Computed values

Pb2 Ru1 (P4/mmm)
functional: LDA
electronic density of states near the Fermi level (within about 0.2 eV): 0.634 states/eV per atom
average Fermi velocity: 3.485 10⁵ m/s
polycrystalline shear modulus in the Voigt-Reuss-Hill approximation: 18.16 GPa
VRH Young's modulus: 50.56 GPa
C11: 150.1 GPa
C12: 67.10 GPa

In3 V2 (C2/m)
functional: r2SCAN+SOC
electronic density of states near the Fermi level (within about 0.2 eV): 0.516 states/eV per atom

SrCa2Zn2, (100) film, about 9 Å thick (on the ordered crystal's own axes), with Mg for the outermost Ca
functional: PBEsol
remark: doubtful
electronic density of states near the Fermi level (within about 0.2 eV): 0.757 states/eV per atom

Mg1 Sn3 (Pm-3m)
functional: PBEsol
remark: doubtful
electronic density of states near the Fermi level (within about 0.2 eV): 0.525 states/eV per atom
average Fermi velocity: 8.133 10⁵ m/s

SrMgScPt2 (I-4m2), on the lattice of SrMgTiPt2
functional: HSE06
electronic density of states near the Fermi level (within about 0.2 eV): 0.370 states/eV per atom

GaAlO2 (R-3m)
functional: rev-vdW-DF2
electronic density of states near the Fermi level (within about 0.2 eV): 0.042 states/eV per atom

C1 Ge3 Nb1 Si3 (R3m)
functional: PBEsol
electronic density of states near the Fermi level (within about 0.2 eV): 0.391 states/eV per atom
polycrystalline shear modulus in the Voigt-Reuss-Hill approximation: 37.67 GPa
VRH Young's modulus: 100.4 GPa
C11: 173.1 GPa
C12: 83.48 GPa
C13: 54.35 GPa

Al1 Co2 W1 (P4/mmm), (110) slab, 9.6-Å-thick slab
functional: r²SCAN
electronic density of states near the Fermi level (within about 0.2 eV): 0.714 states/eV per atom

C2 Cu1 N2 Se2 (C2/m)
functional: optB88-vdW
electronic density of states near the Fermi level (within about 0.2 eV): 0.385 states/eV per atom
maximum local spin moment: 0.000 μB

Pd1 Rh1 (I4₁/amd), ε_[001] = +1%, uniaxial
functional: r²SCAN
electronic density of states near the Fermi level (within about 0.2 eV): 1.671 states/eV per atom
average Fermi velocity: 3.060 10⁵ m/s
E_strained − E_unstrained: 0.908 meV per atom
applied uniaxial stress (σ > 0 for tension): 1.946 GPa

Al1 Ca4 Sn3 (I4/mcm), (101) slab, 5.3-Å-thick slab
functional: PBEsol
electronic density of states near the Fermi level (within about 0.2 eV): 0.635 states/eV per atom

Cr1 Hf2 Zn1 (P4/mmm), with the lattice vectors of Ti₂CrZn
functional: HSE06
electronic density of states near the Fermi level (within about 0.2 eV): 0.675 states/eV per atom
average Fermi velocity: 4.264 10⁵ m/s
C11: 352.0 GPa
C12: 200.7 GPa
C13: 177.3 GPa
C33: 269.6 GPa

Ge1 Nb1 Pt1 (P6₃mc), with the lattice vectors of ZrPtGe
functional: r2SCAN+rVV10
electronic density of states near the Fermi level (within about 0.2 eV): 1.056 states/eV per atom

L12 TiCo3 (Pm-3m), -1.5% uniaxial strain along [111]
functional: LDA
electronic density of states near the Fermi level (within about 0.2 eV): 1.406 states/eV per atom
average Fermi velocity: 2.337 10⁵ m/s
maximum local spin moment: 0.000 μB

NbPt3 (Pmmn)
functional: WC
electronic density of states near the Fermi level (within about 0.2 eV): 0.602 states/eV per atom

Sc2Cr2CSi2 (C2/m), +3% uniaxial strain along [001], other dimensions held
functional: r²SCAN
electronic density of states near the Fermi level (within about 0.2 eV): 0.359 states/eV per atom
E_strained − E_unstrained: 9.115 meV per atom
applied uniaxial stress (σ > 0 for tension): 6.710 GPa

GaBiSe4 (Cmmm)
functional: LDA
electronic density of states near the Fermi level (within about 0.2 eV): 0.821 states/eV per atom

AgAu4InSn2 (Pmm2)
functional: SG4
electronic density of states near the Fermi level (within about 0.2 eV): 0.305 states/eV per atom

Ge1 Ir1 Pt1 Si1 (Pm), +1.5% biaxial (010) strain at constant perpendicular cell length
functional: rev-vdW-DF2
electronic density of states near the Fermi level (within about 0.2 eV): 0.171 states/eV per atom
E_strained − E_unstrained: 8.650 meV per atom
mean in-plane stress (negative in compression): 5.664 GPa

C1 N1 Ta2 Zr2 (P3m1)
functional: HSE06
electronic density of states near the Fermi level (within about 0.2 eV): 0.466 states/eV per atom

TiNb (I4/mmm)
functional: PBEsol
electronic density of states near the Fermi level (within about 0.2 eV): 1.778 states/eV per atom

O1 Ti1 Y3 (Pm-3m), with the lattice vectors of Y₃ZrO
functional: MS-PBEl
electronic density of states near the Fermi level (within about 0.2 eV): 0.890 states/eV per atom
spin polarization near the Fermi level: -19.06 %
maximum local spin moment: 1.393 μB

C2 Cr2 N3 Ti3 (I4mm), under 8 GPa pressure
functional: r²SCAN
electronic density of states near the Fermi level (within about 0.2 eV): 0.250 states/eV per atom
spin polarization near the Fermi level: 13.79 %
maximum local spin moment: 2.740 μB

Cu1 Nb1 Ti2 (Fm-3m), with the lattice vectors of Ti₂NbPd
functional: HISS+SOC
electronic density of states near the Fermi level (within about 0.2 eV): 0.783 states/eV per atom
average Fermi velocity: 3.218 10⁵ m/s

Al1 B3 N3 Sb1 (R3m), with the lattice vectors of AlB₃N₃As
functional: AM05
electronic density of states near the Fermi level (within about 0.2 eV): 0.135 states/eV per atom

L10 iron platinum (P4/mmm)
functional: r2SCAN+SOC
electronic density of states near the Fermi level (within about 0.2 eV): 0.625 states/eV per atom
maximum local spin moment: 3.232 μB
maximum absolute site-resolved orbital moment m_orb: 0.060 μB
experiment: ordered moment 2.8 μB (for Fe, by neutron diffraction, on a bulk sample)

Hf2Ir5Mn (Amm2)
functional: BEEF-vdW
electronic density of states near the Fermi level (within about 0.2 eV): 0.696 states/eV per atom
spin polarization near the Fermi level: 2.70 %
maximum local spin moment: 3.183 μB

L12 Mn3Ge (Pm-3m)
functional: SCAN+rVV10
electronic density of states near the Fermi level (within about 0.2 eV): 0.814 states/eV per atom
average Fermi velocity: 1.874 10⁵ m/s
spin polarization near the Fermi level: -17.01 %
maximum local spin moment: 2.930 μB
experiment: ordered moment 0.87 μB (powder, for Mn, saturation magnetisation per Mn)

Co3 Nb2 (I4/mmm), with the lattice vectors of Nb₂Ru₃
functional: r²SCAN
electronic density of states near the Fermi level (within about 0.2 eV): 0.529 states/eV per atom
spin polarization near the Fermi level: -1.85 %
maximum local spin moment: 1.822 μB

Pd1 Sn1 Zr1 (P6₃/mmc), (10-10) slab, 12.1-Å-thick slab
functional: vdW-DF
electronic density of states near the Fermi level (within about 0.2 eV): 0.765 states/eV per atom

orthorhombic VIr, ε_[010] = +1.2%, uniaxial
functional: PBEsol
electronic density of states near the Fermi level (within about 0.2 eV): 0.686 states/eV per atom
average Fermi velocity: 2.725 10⁵ m/s
E_strained − E_unstrained: 1.560 meV per atom
applied uniaxial stress (σ > 0 for tension): 3.177 GPa

V8AlGe2 (C2/m), (110) surface, 7.9 Å film
functional: PBEsol
electronic density of states near the Fermi level (within about 0.2 eV): 1.132 states/eV per atom